Calculated properties

[r²SCAN with spin–orbit coupling] Sc4O4Se3 in Amm2 (remark: The undoped crystal's own electrons and holes change the coefficient by 10 μV/K or more up to 10¹⁸ per cm³ at 900 K, and the second set's often at heavier doping and lower temperature too. Those values hang on the gap, and on giving electrons and holes the same relaxation time. r2SCAN usually makes a gap too narrow. HSE06 gives these bands a gap of 1.39 eV): intrinsic Seebeck coefficient at 600 K with DOS scattering = -212 μV K⁻¹, intrinsic Seebeck coefficient at 900 K with DOS scattering = -202 μV K⁻¹
[PBEsol+U] AlZr2O in P63/mmc: density of states N(E) averaged over approximately E_F ± 0.2 eV = 0.654 states/eV per atom
[GLLB-SC] ScSb3Se4S2 in Pm: direction-averaged hole mass m_h (harmonic mean) = 0.521 m₀
[r²SCAN] Mg2Ni3Si2 in Pmma: elastic stiffness constant C44 = 59.8 GPa, elastic stiffness constant C55 = 41.1 GPa, elastic stiffness constant C66 = 83.1 GPa
[r²SCAN+rVV10] C6H8ClNO2 in P-1: H–O nearest-neighbor distance = 0.98 Å, H–N nearest-neighbor distance = 1.03 Å, C–H nearest-neighbor distance = 1.08 Å, C–N nearest-neighbor distance = 1.33 Å, C–O nearest-neighbor distance = 1.34 Å, H–Cl nearest-neighbor distance = 1.98 Å
[r²SCAN+U] NiSc2SnO6 in R3: elastic stiffness constant C11 = 306 GPa, elastic stiffness constant C12 = 156 GPa, elastic stiffness constant C13 = 122 GPa, elastic stiffness constant C33 = 257 GPa, elastic stiffness constant C44 = 80.5 GPa, elastic stiffness constant C14 = 4.6 GPa
[r²SCAN+rVV10] Na2Ni(CN)4·3H2O in P-1: average volume per atom = 11.5 Å3/atom; vs experimental value: volume 12.15 Å³/atom (100 K, diffraction)
[HSE06 with spin–orbit coupling] GaAs0.125Sb0.875/In0.875Al0.125As on GaAs0.125Sb0.875(001): electron barrier from GaAs0.125Sb0.875 into In0.875Al0.125As = -0.612 eV, hole barrier from GaAs0.125Sb0.875 into In0.875Al0.125As = 0.582 eV, calculated band gap of GaAs0.125Sb0.875 = 0.570 eV, calculated band gap of In0.875Al0.125As = 0.540 eV
[r²SCAN] Heusler GaMnCo2 in Fm-3m: ⟨V_Bader⟩(Co) = 12.0 Å^3, ⟨V_Bader⟩(Mn) = 10.3 Å^3, ⟨V_Bader⟩(Ga) = 11.6 Å^3
[HSE] GaInN2 in I-42d, In-site Sn (Sn_In): donor level (+/0) above E_v = 1.49 eV, donor level (+/0) below E_c = 0.01 eV
[r²SCAN] La3NiIn11 in P4/mmm: La 5d projected DOS at the Fermi level (states/eV per La atom) = 0.51, La 4f projected DOS at the Fermi level (states/eV per La atom) = 0.14, Ni 3d projected DOS at the Fermi level (states/eV per Ni atom) = 0.50, In 5s projected DOS at the Fermi level (states/eV per In atom) = 0.087, In 5p projected DOS at the Fermi level (states/eV per In atom) = 0.28
[r²SCAN] α-PbO2 in Pbcn, no spin: average volume per atom = 13.7 Å3/atom; vs experimental value: PbO2 (Pbcn): volume 13.49 Å³/atom (diffraction)
[r²SCAN+rVV10] (010)-oriented BiSn3As4 surface in Cmmm, terminated by Sn2As2 over SnBiAs2: work function Φ = 4.45 eV
[r²SCAN+U] NiZn2SeO6 in C2/c, calculated at 300 K: phonon frequency below which 50% of the heat is carried = 57 cm⁻¹, phonon frequency below which 90% of the heat is carried = 118 cm⁻¹
[r²SCAN+rVV10 with HSE06 band edges] zinc-blende ZnTe (110) grown on chalcopyrite CuAlTe2 (110): hole barrier from ZnTe into CuAlTe2 = -0.17 eV
[r²SCAN+rVV10] P-6m2 GaSe(0001) on Ibam SiS2(100): work of interfacial separation = 0.12 J/m^2, shortest nearest-neighbour distance across the interface = 3.60 Å, interfacial dipole energy = 0.06 eV
[N12] Al2CuPt in Cmme: density of states N(E) averaged over approximately E_F ± 0.2 eV = 0.213 states/eV per atom
[r²SCAN+rVV10] K2HgGeBr6 in R3: E_f = -1.11 eV atom⁻¹
[r²SCAN] TiNi14Si in P4/mmm: DOS at the Fermi level = 1.23 per eV per atom
[r²SCAN] PrCeSbO2 in I4mm: Ce–O nearest-neighbor distance = 2.30 Å, Pr–O nearest-neighbor distance = 2.38 Å, Ce–Sb nearest-neighbor distance = 3.54 Å
[r²SCAN] FrClF4 in C2/c: effective electron mass at 5° to the a direction = 5.0 m₀, b-axis electron effective mass = 9.9 m₀, electron mass 5° off the ab-plane normal = 17 m₀
[r²SCAN with spin–orbit coupling] D024 TiPt3 in P63/mmc (remark: The undoped crystal's own electrons and holes change the coefficient by 10 μV/K or more up to 10²¹ per cm³ at 300 K, up to 10²¹ at 600 K and up to 10²¹ at 900 K, and the second set's often at heavier doping and lower temperature too. Those values, of which some even have their sign reversed, hang on the overlap, and on giving electrons and holes the same relaxation time. HSE06 gives these bands no gap): undoped a-axis Seebeck coefficient at 300 K = 32 μV K⁻¹, undoped a-axis Seebeck coefficient at 600 K = 57 μV K⁻¹, undoped a-axis Seebeck coefficient at 900 K = 63 μV K⁻¹, intrinsic S_cc(300 K) = -46 μV K⁻¹, intrinsic S_cc(600 K) = -19 μV K⁻¹, intrinsic S_cc(900 K) = 10 μV K⁻¹
[r²SCAN+rVV10] rock-salt LiF (100)/rock-salt LiH (100) stack: work of interfacial separation = 0.898 J/m^2, shortest nearest-neighbour distance across the interface = 2.00 Å, interfacial dipole energy = -0.846 eV
[r²SCAN] La3Ge2Cl in Immm: La 5d projected DOS at the Fermi level (states/eV per La atom) = 0.16, La 4f projected DOS at the Fermi level (states/eV per La atom) = 0.038, Ge 4s projected DOS at the Fermi level (states/eV per Ge atom) = 0.001, Ge 4p projected DOS at the Fermi level (states/eV per Ge atom) = 0.23, Cl 3p projected DOS at the Fermi level (states/eV per Cl atom) = 0.010